compound; symmetry; case; theory; remark; result; experimental value
rhombohedral LaZnAsSe; R-3m; 300 K; r2SCAN+rVV10; -; "cubic forces at classical thermal displacements percent of harmonic 23; four phonon percent of heat carrying phonons scattering 7; tunnelling percent of conductivity 4"; -
4H-SiC; -; complex of antisite silicon on the carbon sublattice and a magnesium atom occupying a silicon lattice site; HSE; Mg_Si–Si_C(+4) may not be converged; binding energy (positive if they attract) (Mg_Si(+1) + Si_C(+1) + 2 h⁺ → Mg_Si–Si_C(+4)) 4.88 eV; -
monolayer WSeS stacked on monolayer MoSeTe; -; -; r2SCAN+rVV10 with HSE06 band edges; this method failed a lab check: barrier for holes; hole barrier from the lower sheet into the upper 0.845 eV; -
M′-SmTaO4; -; -; r²SCAN; -; "elastic constant (C11) 304 GPa; elastic constant (C12) 105 GPa; elastic constant (C13) 132 GPa; elastic constant (C22) 213 GPa; elastic constant (C23) 101 GPa; elastic constant (C33) 311 GPa"; -
UZr2Se6; P-31m; -; r2SCAN+rVV10; -; sizes of spin moments (with spin-orbit coupling, U) 1.75 μB; -
CuAu-ordered InGaP2; P-4m2; P on In's site; r2SCAN with HSE06 band edges; -; "zero phonon line (hole capture at charge +1) 0.91 eV; relaxation energy (hole capture at charge +1) 0.29 eV; mean phonon energy (hole capture at charge +1) 31 meV; lower bound on the Huang Rhys factor (hole capture at charge +1) 9.5; classical barrier to nonradiative capture (hole capture at charge +1) 0.32 eV; emission peak if radiative (hole capture at charge +1) 0.62 eV"; -
monoclinic AgPdF3; P21/m; -; r2SCAN shifted to the HSE06 gap; -; "calculated onset above band gap 0.52 eV; onset of direct absorption at 10 per μm 3.37 eV; direct absorption at 589 nm 0.00 per μm; efficiency of an ideal solar cell 0.5 μm thick by direct absorption 7.2 %"; -
monoclinic PbCd2ZnF8; P2/m; -; r²SCAN; -; volume 15.1 Å³ per atom; -
trigonal CaCd2P2; P-3m1; (10-10) facet, outermost layer half a layer of Ca, subsurface CdP, from the bulk band edges; r²SCAN; -; surface ionization energy 3.28 eV; -
tetragonal TaNiPd2; I4/mmm; -; r²SCAN; -; bulk modulus 235 GPa; -
orthorhombic Ag3Zn5; Cmmm; -; r²SCAN; -; "permittivity at 633 nm (ε1) -10; permittivity at 633 nm (ε2) 19"; -
tetragonal B2CS; I-42d; mobile holes (h⁺); r2SCAN+SOC; -; "Seebeck coefficient at 900 K (doping 1e+18 per cm³) 633 μV/K; Seebeck coefficient at 900 K (doping 1e+19 per cm³) 436 μV/K; Seebeck coefficient at 900 K (doping 1e+20 per cm³) 246 μV/K; Seebeck coefficient at 900 K (doping 1e+21 per cm³) 104 μV/K"; -
triclinic BaSrAmSbO6; P-1; -; r2SCAN shifted to the HSE06 gap; -; "refractive index at 589 nm (at 36° from a) 2.00; refractive index at 589 nm (at 22° from c) 2.01; refractive index at 589 nm (at 31° from b) 2.03"; -
YS contact to AlGaN2(0001); -; -; r2SCAN with HSE06 band edges; this method failed its lab check; "electron barrier 1.50 eV; hole barrier 2.69 eV"; -
monoclinic C22F14; P21/c; biaxially strained by -3% in the (010) plane; DFT-LDA; -; calculated smallest direct gap 0.713 eV; C22F14 (P21/c): optical gap 1.78 eV (film, spectroscopic ellipsometry)
monoclinic Sr2SnBiAs; P21/m; -; r2SCAN+rVV10; -; "field gradient Vzz (Sn) -12.7 ×10²¹ V/m²; field gradient's asymmetry (Sn) 0.24; field gradient Vzz (Bi) -78.2 ×10²¹ V/m²; field gradient's asymmetry (Bi) 0.17; quadrupole coupling size (Bi) 797 MHz; highest NQR line (Bi) 133 MHz"; -
trigonal KSrMoCl6; P-31c; -; r2SCAN+U+rVV10; -; "electron mass (in the ab plane) 20 m_e; electron mass (along c) 25 m_e"; -
monoclinic Hf5O2N5; C2/m; -; r²SCAN; -; states at the Fermi level 0.077 per eV per atom; -
glassy In2O3–SnO2–Ga2O3 (39.8 mol% In2O3, 49.6 mol% SnO2, 10.5 mol% Ga2O3); -; -; r2SCAN+rVV10; a learned potential made the glass; "density 6.551 g/cm³; Young's modulus 107.922 GPa; mean coordination of the cations 5.579; mean bond length 2.093 Å; formation energy -1.796 eV/atom"; -
monoclinic Na2Zn3(SeO3)4; C2/c; -; PBE+D3; -; formation energy -1.22 eV per atom; -
hexagonal In3PO4; P63; vacant indium site; HSE; -; "transition level above valence band (0/-1) 0.02 eV; transition level below conduction band (0/-1) 1.17 eV"; -
rhombohedral Ca3NiTiO6; R-3c; -; r2SCAN+U; -; "nearest neighbours (Ti–O) 1.95 Å; nearest neighbours (Ni–O) 2.16 Å; nearest neighbours (Ca–O) 2.31 Å"; -
trigonal Ti5Mn4; P-3m1; -; r²SCAN; -; "absorption of a small sphere in water (400 to 700 nm) 12 μm²/μm³; absorption of a small sphere in water (700 to 1350 nm) 6.3 μm²/μm³"; -
cubic CrTi3N4; Pm-3m; -; r²SCAN; -; "density 5.59 g/cm³; energy above competing phases 20 meV/atom; cohesive energy 6.24 eV/atom; states at Fermi level 0.38 per eV per atom"; -
Pd16S7(110) (I-43m)/Hf(10-11) (P63/mmc); -; -; r2SCAN+rVV10; -; "work of separation 4.73 J/m²; shortest distance across 2.49 Å; contact potential 0.98 eV"; -
tetragonal Fe2MnAl; P4/mmm; -; r²SCAN; -; "nearest neighbours (Fe–Fe) 2.53 Å; nearest neighbours (Mn–Al) 2.53 Å"; -
orthorhombic SrO2; Pnma; fluorine atom occupying an oxygen lattice site, 4c site (0.37, 0.25, 0.57); r2SCAN with HSE06 band edges; further charges may be stable; "zero phonon line (electron capture at charge 0) 2.63 eV; relaxation energy (electron capture at charge 0) 1.37 eV; mean phonon energy (electron capture at charge 0) 93 meV; lower bound on the Huang Rhys factor (electron capture at charge 0) 14.8; classical barrier to nonradiative capture (electron capture at charge 0) 0.29 eV; emission peak if radiative (electron capture at charge 0) 1.26 eV"; -
monoclinic NH4La(SO4)2; P21/m; mobile holes (h⁺); HSE06+SOC; The holes are so heavy that they may hop rather than move in bands, which the calculation assumes; "highest power factor over relaxation time (300 K) 7.0 ×10¹⁰ W/(m K² s); highest power factor over relaxation time (600 K) 9.3 ×10¹⁰ W/(m K² s); highest power factor over relaxation time (900 K) 10 ×10¹⁰ W/(m K² s)"; -
Li3CaFeN3; R-3; -; r²SCAN; -; calculated band gap 0.00 eV; -
Ba2HfSnO6; Fm-3m; 119Sn Mössbauer spectrum; r²SCAN; -; "isomer shift against CaSnO3 or SnO2 (Sn) 0.04 mm/s; quadrupole splitting (Sn) 0.00 mm/s"; -
monoclinic AlNbO4; -; -; r²SCAN; -; calculated band gap 4.02 eV; -
tetragonal MnZrSnO6; P42nm; 300 K; r2SCAN+U; -; "lattice thermal conductivity within one 100 nm grain (a) 9.6 W/(m K); lattice thermal conductivity within one 100 nm grain (b) 9.6 W/(m K); lattice thermal conductivity within one 100 nm grain (c) 8.2 W/(m K)"; -